Calculated properties

Calculations on NaGa3(N3)N3 (space group No. 31) with r2SCAN yield a bulk modulus B of 85 GPa.
With r2SCAN+rVV10, we obtain for Rb3KNp2Se6 (space group No. 12) a potassium electric field gradient (V_zz) of 1.91 ×10²¹ V/m², a K quadrupolar asymmetry parameter η_Q of 0.76, a size of the K NMR quadrupolar coupling C_Q of 2.78 MHz and a highest-frequency K NQR line of 1.52 MHz.
Calculations on Hf3Zr3CoGa2 (space group P-62m) with r2SCAN yield a Fermi-level DOS including spin-orbit effects of 0.94 per eV per atom.
With r2SCAN, we obtain for BaNiC2 (space group Amm2) (at 300 K) an intragrain lattice thermal conductivity along a for a grain size of 100 nm of 4.9 W/m·K, a b-axis lattice thermal conductivity of a single 100 nm grain of 7.8 W/m·K and a single-grain lattice thermal conductivity κ_l (c axis, 100 nm grain) of 8.1 W/m·K.
Calculations on RaSn2O2(OH)2 (space group No. 11) with r2SCAN+rVV10 yield an electron effective mass m* (in-plane) of 0.78 m0, an electron effective mass m_n* (density of states) of 1.4 m0, an effective density of states at the conduction band edge at 300 K of 4.1e+19 cm⁻³, an energy separation between the two lowest conduction bands of 0.00 eV, a hole effective mass of 2.0 m0 and a hole effective mass parallel to the layers of 1.5 m0.
With r2SCAN+rVV10, we obtain for C2H8CdCl3N (space group No. 14) a 44 component of the elastic stiffness tensor in Voigt notation of 8.5 GPa, a 55 component of the elastic stiffness tensor in Voigt notation of 5.7 GPa, a 66 component of the elastic stiffness tensor in Voigt notation of 6.4 GPa, a 15 component of the elastic stiffness tensor in Voigt notation of 2.1 GPa, a 25 component of the elastic stiffness tensor in Voigt notation of 0.3 GPa and a 35 component of the elastic stiffness tensor in Voigt notation of -6.0 GPa.
Calculations on CaInAlF6 (space group No. 149) with r2SCAN yield a formation enthalpy of -3.47 eV atom⁻¹.
With HSE06 + SOC, we obtain for electrons in PbSb2O6-type SrSb2O6 (space group P-31m) a peak relaxation-time-normalized power factor at 300 K of 2.7 ×10¹⁰ W/(m K² s), a peak relaxation-time-normalized power factor at 600 K of 7.5 ×10¹⁰ W/(m K² s) and a peak relaxation-time-normalized power factor at 900 K of 13 ×10¹⁰ W/(m K² s).
Calculations on the (102) face of RbCd4Bi3 (space group No. 123) with r2SCAN yield a WF of 3.72 eV.
Calculations on CaIn2Sn2 (space group No. 63) with r2SCAN yield a formation enthalpy of -0.26 eV atom⁻¹.
With r2SCAN+rVV10 shifted to the HSE06 gap, we obtain for SrSbS3 (space group C2/m) a n_b(589 nm) of 2.98, an index of refraction at 589 nm almost perpendicular to the ab-plane of 3.10 and a refractive index at 589 nm for light polarized at 3° to a of 3.66.
Calculations on TiN(100) on top of CaI2(0001) with r2SCAN+rVV10 yield a shortest nearest-neighbor distance across the interface of 3.40 angstrom and an interface dipole of -0.05 eV.
Calculations on Lu2Si2O7 (space group No. 12) (+1.5% (100) biaxial strain) with r2SCAN yield a total (electronic + ionic) dielectric constant of 8.5.
Calculations on the (001) face of GeAsSe (space group No. 52) with r2SCAN+rVV10 yield a VBM depth below vacuum of 5.91 eV.
Calculations on CaPdGa2Al (space group No. 44) with r2SCAN yield an absorption cross section per unit volume of a small sphere in water from 400 to 700 nm of 20 μm²/μm³ and an absorption cross section per unit volume of a small sphere in water from 700 to 1350 nm of 5.0 μm²/μm³.
Calculations on Ca5Sn3F (space group No. 140) with r2SCAN (remark: metallic, and in good metals electrons carry most of the heat) yield a Pugh ratio (K/G) of 1.52, a speed of longitudinal sound waves of 4.52 km s⁻¹, a shear sound velocity of 2.68 km s⁻¹, a mean sound speed of 2.97 km s⁻¹, a θ_Debye of 292 K and a minimum lattice thermal conductivity of 0.60 W/m·K.
Calculations on K3InF4 (space group No. 31) with r2SCAN yield a computed E_g of 3.61 eV.
Calculations on SrHfAs2 (space group No. 166) with r2SCAN yield a wavelength of the dip in R(λ) of 420 nm and a reflectance at the dip minimum of 26 %.
Calculations on ζ-Fe2N-type V2C with r2SCAN yield a dν/dP of the highest-wavenumber mode of 3.7 cm-1/GPa, a mode Grüneisen parameter of the highest-frequency phonon of 1.31, a lowest mode Grüneisen parameter γ_i, excluding modes below 50 cm-1 of 0.53 and a bulk modulus (K) of 259 GPa.
Calculations on Li2BaNpF8 (space group No. 5) with r2SCAN shifted to the HSE06 gap yield a refractive index n (λ → ∞) of 1.51, an ε_inf of 2.29, an index of refraction n for 589 nm light of 1.52, a zero-frequency electronic birefringence Δn(0) of 0.024, a birefringence value (Δn) at λ = 589 nm of 0.026 and an Abbe value of 75.
Calculations on TiReSi (space group No. 189) with r2SCAN yield a bandgap calculated with spin–orbit coupling (SOC) of 0.00 eV.
With r2SCAN, we obtain for Gd2PtAl6Si4 (space group No. 166) an absorption cross section per unit volume of a small sphere in water from 400 to 700 nm of 12 μm²/μm³ and an absorption cross section per unit volume of a small sphere in water from 700 to 1350 nm of 5.3 μm²/μm³.
Calculations on Cr4Fe2AlGa (space group No. 59) (-3% (010) biaxial strain) with PBEsol yield an energy relative to the unstrained structure of 33.13 meV atom⁻¹ and an average in-plane normal stress (+ tensile, − compressive) of -16.55 GPa.
Calculations on RbCu2VS4 (space group No. 40) with r2SCAN yield an average volume per atom of 22.9 Å³ per atom. In the lab, it shows a volume of 22.71 Å³/atom (293 K, diffraction).